Computed values

At the r²SCAN level, AlIn<sub>2</sub>TlF<sub>6</sub> [I4/mmm, tetragonal] shows an atomic volume of 17.5 Å^3/atom.
According to r2SCAN+rVV10, YSeS [P2<sub>1</sub>/c, monoclinic] has a ρ<sub>calc</sub> of 5.19 g cm⁻³, an energy relative to the most stable decomposition products of 30 meV per atom, a cohesive energy per atom of 5.31 eV per atom and a density of states at the Fermi energy of 0.08 per eV per atom.
At the r²SCAN level, YLaS<sub>2</sub> [R-3m, rhombohedral] shows an atomic volume of 23.2 Å^3/atom.
According to GGA-PBEsol, SnHfO<sub>4</sub> [I4<sub>1</sub>/amd, tetragonal] has a static dielectric constant of 26.8.
According to r²SCAN, LuRbS<sub>2</sub> [R-3m, rhombohedral] has an atomic volume of 26.1 Å^3/atom. Experiment gives it a volume of 26.25 Å³/atom (293 K, diffraction).
According to PET-OMat-S+D3(BJ) (machine-learned potential), InAl2NAs2 [I-4m2] has an atomic volume of 19.0 Å^3/atom.
According to r²SCAN, ZrSnTe [P4/nmm] has a bulk modulus K of 88 GPa.
At the r2SCAN+rVV10 level, Ag2Cd3Cl8 [R-3m] shows an atomic volume of 25.2 Å^3/atom.
At the r2SCAN+rVV10 level, ThPrSbTe [F-43m, cubic] shows a ρ<sub>calc</sub> of 8.92 g cm⁻³ and an energy relative to the most stable decomposition products of 158 meV per atom.
According to GGA-PBEsol, HfTiCN [P4/mmm, tetragonal] has a density of states N(E) averaged over approximately E<sub>F</sub> ± 0.2 eV of 0.280 states/eV per atom, an average v<sub>F</sub> of 6.918 10⁵ m/s, a Hill-averaged shear modulus G<sub>H</sub> of 197.5 GPa, a Hill-averaged Young's modulus of 477.1 GPa, an elastic tensor component C<sub>11</sub> of 550.6 GPa and an elastic tensor component C<sub>12</sub> of 184.5 GPa.
According to LDA, CsCl-type PdCa [Pm-3m, cubic] has a Hill-averaged shear modulus G<sub>H</sub> of 20.69 GPa, a Hill-averaged Young's modulus of 56.60 GPa, an elastic tensor component C<sub>11</sub> of 85.26 GPa, an elastic tensor component C<sub>12</sub> of 64.45 GPa, an elastic tensor component C<sub>44</sub> of 32.69 GPa and a VRH Poisson's ratio of 0.368.
According to r²SCAN, TiVB4 [Pmmm] (no spin) has a formation energy from the elements of -0.94 eV per atom.
According to r2SCAN+D3(BJ), a two-dimensional structure of H<sub>4</sub>SnN<sub>2</sub>F<sub>2</sub> [C2/m, monoclinic] (number of layers: 1) has a cleavage energy of 0.52 J m-2.
According to LDA, Ru<sub>2</sub>SrP<sub>2</sub> [I4/mmm, tetragonal] has an atomic volume of 17.3 Å^3/atom.
At the r2SCAN+rVV10 level, orthorhombic cesium molybdate shows a ρ<sub>calc</sub> of 4.53 g cm⁻³, an energy relative to the most stable decomposition products of -153 meV per atom and a cohesive energy per atom of 5.03 eV per atom. Experiment gives it a density of 4.38 g/cm³ (orthorhombic, 298 K).
At the r²SCAN level, 1T-Lu<sub>2</sub>CCl<sub>2</sub> [P-3m1, trigonal] shows a ρ<sub>calc</sub> of 6.87 g cm⁻³ and a cohesive energy per atom of 5.60 eV per atom.
According to AM05, sodium indate [R-3m, rhombohedral] (+2.4% (0001) biaxial strain) has an atomic volume of 13.0 Å^3/atom.
At the VASP (PBEsol with hybrid band edges) level, ZnO, doped with 10^15 cm⁻³ Li, grown at 950 °C with anion share 1 and 10^0 bar of hydrogen, annealed at 950 °C (remark: hydrogen from H2 or its compound with the anion, whichever gives it the lower chemical potential) shows a Fermi level E<sub>F</sub> at T = 300 K of 1.42 eV, a log10 of the compensating charge density in cm⁻³ of 15, a log10 of the solid solubility limit in atoms/cm³ of 20.49 and a dopant supersaturation of -1.46 eV.
At the r²SCAN level, LaRbI<sub>2</sub>Br<sub>2</sub> [R-3m, rhombohedral] shows an atomic volume of 42.4 Å^3/atom.
According to r²SCAN, Pd<sub>2</sub>GdP<sub>2</sub> [I4/mmm, tetragonal] has an atomic volume of 16.6 Å^3/atom.
At the r²SCAN level, CrMoB<sub>2</sub> [I-4m2, tetragonal] shows a plasmonic quality factor −ε<sub>1</sub>/ε<sub>2</sub> at 633 nm of 0.17, a reflectance R at λ = 633 nm of 60 % and a second-highest principal plasma energy divided by the highest of 0.95.
According to HSE, ZnPb<sub>2</sub>TeO<sub>6</sub> [Fm-3m, cubic] has a calculated E<sub>g</sub>^dir of 3.13 eV.
At the PET-MAD-S 1.6 (machine-learned potential) level, Pb<sub>2</sub>SSe [R-3m, rhombohedral] (+0.75% (0001) biaxial strain) shows a lowest optical-branch frequency at the BZ center (negative for an imaginary mode) of 45.12 cm-1.
At the r²SCAN level, Cu<sub>4</sub>KS<sub>3</sub> [P4/mmm, tetragonal] shows a r2SCAN square-wire resistivity ρ (w = 8 nm, T = 300 K) of 83.6 μΩ cm.